Computed values

At the r²SCAN level, Ca2Au3In4Si2 (Cmmm) shows an elastic constant (C44) of 28.8 GPa, an elastic constant (C55) of 28.8 GPa and an elastic constant (C66) of 34.0 GPa. According to r²SCAN, TaMo3 (Immm) has an elastic constant (C44) of 150 GPa, an elastic constant (C55) of 93.8 GPa and an elastic constant (C66) of 95.6 GPa. At the r2SCAN+rVV10 level, La2YMgO (P4/mmm) shows an electrons per atom (filled shells, O 2p) of 4.8 and a band centre from the Fermi level (filled shells, O 2p) of -5.45 eV. At the r2SCAN+U level, RaGdCuO2(BO3) (P4bm) (remark: One compound that might be among its lowest competing phases, Ra2GdCu3O7 (structure by analogy, space group Pmmm, with 13 atoms in its primitive cell), went uncalculated, so the energy above the hull may be too low) shows an energy above hull of 0.0 meV/atom. According to r2SCAN+rVV10, C6H8Cl8N4Pt (Pnnm) has a formation energy of -0.37 eV per atom. At the r²SCAN level, ζ-Cu10Sn3(10-10) surface (P63/m) (terminated by Cu2Sn over 2 Cu) shows a work function of 4.63 eV. At the r²SCAN level, Ti2Zn3Sn (Pmmm) shows a formation energy of -0.25 eV per atom. According to HSE06, LiMn2O4 (C2/m) has a computed band gap of 2.10 eV. In experiments on LiMn2O4 (Fd-3m), the band gap is 1.2 eV. At the r²SCAN level, amorphous SiAlCaON (19.1 at.% Si, 14.5 at.% Al, 7.9 at.% Ca, 39.8 at.% O and 18.7 at.% N) (remark: a learned potential made the glass) shows a static dielectric constant of 8.945. At the r²SCAN level, Hf3Al2(103) surface (P42/mnm) shows a surface energy of 2.04 J/m². According to r2SCAN+rVV10 with HSE06 band edges, a Pb substitutional on Bi in Bi2WO4(TeO3)2 (C2/c) (remark: further charges may be stable) has an emission width at 300 K (electron capture at charge 0) of 0.53 eV. According to r2SCAN+rVV10, Ir3Pt(11-20) surface (R-3m) (5.5-Å-thick slab) (remark: doubtful: it includes the strain energy of another functional's geometry) has a surface energy of 3.31 J/m².